* La2CdIn in Fm-3m: r2SCAN Fermi-level density of states 0.56 per eV per atom
* Ag2BaS2Se2Si in C2: r2SCAN+rVV10 and r2SCAN electron Fröhlich parameter αe 0.975, electron polaron binding energy 21 meV, electron polaron effective mass 0.29 m_0, hole Fröhlich coupling constant 1.25, binding energy of the hole polaron 27 meV, polaron-renormalized hole effective mass 0.51 m_0
* C2H18CdN2O12S2 in P-1, under 1.5 GPa pressure: PET-OMAD-S+D3(BJ) (machine-learned potential) cell volume per atom 8.4 Å^3/atom [measured: C2H18CdN2O12S2 (P-1) at ambient pressure: volume = 9.09 Å³/atom (293 K, diffraction)]
* Ag6CrO8Si in I41/amd: r2SCAN √⟨u_c²⟩ of Ag at 298 K 0.117 Å, root mean square atomic displacement (Ag, ⊥ c, 298 K) 0.119 Å, √⟨u_c²⟩ of Cr at 298 K 0.092 Å, root mean square atomic displacement (Cr, ⊥ c, 298 K) 0.091 Å, √⟨u_c²⟩ of Si at 298 K 0.088 Å, root mean square atomic displacement (Si, ⊥ c, 298 K) 0.085 Å
* Ca3Mn2O6 in I4/mmm: r2SCAN+U and HSE06 largest ωLO among the polar modes 822 cm-1
* Eu4Sb2O in I4/mmm: r2SCAN+rVV10 absorption cross section per particle volume (C_abs/V) for a small sphere immersed in water, 400 to 700 nm 10 μm²/μm³, absorption cross section per particle volume (C_abs/V) for a small sphere immersed in water, 700 to 1350 nm 7.0 μm²/μm³
* Cs2ZrAs2 in Ibam: r2SCAN+rVV10 E_above_hull 0.0 meV per atom, cohesive energy (E_coh) 3.62 eV/atom, calculated density 4.26 g cm⁻³
* SiO2(001) [P43212]/orthorhombic Ag2O3(010) heterointerface: r2SCAN+rVV10 with HSE06 band edges hole barrier from SiO2 into Ag2O3 -0.98 eV, electron barrier from Ag2O3 into SiO2 4.91 eV
* C3La2Nb2 in C2/m: PET-OMat-S (machine-learned potential) GH 60.93 GPa, VRH-averaged elastic modulus E 154.4 GPa, Voigt-Reuss-Hill Poisson ratio ν_VRH 0.268, polycrystalline longitudinal sound velocity 5.370 km s⁻¹, S-wave velocity of the polycrystalline material 3.026 km s⁻¹, θD from the mean sound velocity 383.7 K
* La5SeS4 in Immm: r2SCAN+rVV10 unscreened Drude plasma energy 5.39 eV, smallest eigenvalue of the unscreened plasma frequency tensor 5.22 eV, position of the lowest plasmon resonance 11.75 eV, plasmonic quality factor −ε1/ε2 at 633 nm 1.5, solar absorptance of an opaque sample 38 %, daylight transmittance of a 10 nm film 77 %
* HgZn7Te8 in P3m1: PBEsol bulk modulus B 49 GPa
* Sr2PtZn3Ge4 in P-4m2: r2SCAN resistivity × MFP, worst axis 37.4 ×10⁻¹⁶ Ω m²
* LiO (lithium peroxide) in P42/mnm, [100] axis strained uniaxially by +0.8%: r2SCAN lowest optical phonon frequency at Γ (imaginary shown as negative) 123.5 cm-1
* B4MnTi3 in Pmmm: r2SCAN fractional change in magnetic moment per fractional change in volume 14.6, bulk modulus −V(∂P/∂V) 211 GPa
* CrMnNbV in F-43m: r2SCAN formation energy 0.02 eV/atom
* Co6TeY12 in Im-3: r2SCAN unsigned on-site spin magnetic moment (Co, w/ SOC) 0.95 μ_B, net spin magnetic moment including spin–orbit interaction 1.95 μB per formula unit
* Al4Co2IrNi in R-3m, neutral aluminum vacancy, 6c position, (x, y, z) = (0, 0, 0.37), aluminum-rich environment: r2SCAN (remark: ends as Co on Al's site beside a vacancy of Co) formation energy without structural relaxation 3.40 eV, ΔM_net 0.5 μ_B
* Rh2SnY2 in C2/c: r2SCAN calculated electronic band gap 0.00 eV
* O8PdS2 in C2/m: HSE06 calculated electronic band gap 2.82 eV
* B6Fe12La in R-3m: r2SCAN B quadrupolar coupling magnitude 0.850 MHz, highest-frequency B NQR line 0.441 MHz
* As2Ba3In2P2 in Cm, -1.5% (001) biaxial strain: HSE06 maximum first-shell Ba–neighbour separation r_max 3.788 Å, strain along the (001) plane normal 0.235 %
* As2BaO8Sr2 in R-3m, hole-type charge carriers: r2SCAN + spin-orbit coupling (remark: The holes are so heavy that they may hop rather than move in bands, which the calculation assumes) 600 K Seebeck coefficient when doped to 1e+18 carriers per cubic centimeter 853 μV/K, 600 K Seebeck coefficient when doped to 1e+19 carriers per cubic centimeter 654 μV/K, 600 K Seebeck coefficient when doped to 1e+20 carriers per cubic centimeter 456 μV/K, 600 K Seebeck coefficient when doped to 1e+21 carriers per cubic centimeter 260 μV/K
* amorphous Zr73Si27: r2SCAN (remark: a learned potential made the glass; this method failed its lab check) total thermal conductivity λ at T = 100 K 1.80 W m⁻¹ K⁻¹, total thermal conductivity λ at T = 150 K 2.54 W m⁻¹ K⁻¹, total thermal conductivity λ at T = 200 K 3.24 W m⁻¹ K⁻¹, total thermal conductivity λ at T = 250 K 3.93 W m⁻¹ K⁻¹, total thermal conductivity λ at T = 400 K 5.98 W m⁻¹ K⁻¹, total thermal conductivity λ at T = 500 K 7.35 W m⁻¹ K⁻¹
* AsO5S in P-1: r2SCAN B/G 1.95, longitudinal wave velocity 5.10 km s⁻¹, sound velocity vT (shear mode) 2.81 km s⁻¹, average sound velocity 3.14 km s⁻¹, Debye characteristic temperature 405 K, lower limit of lattice thermal conductivity 1.1 W m⁻¹ K⁻¹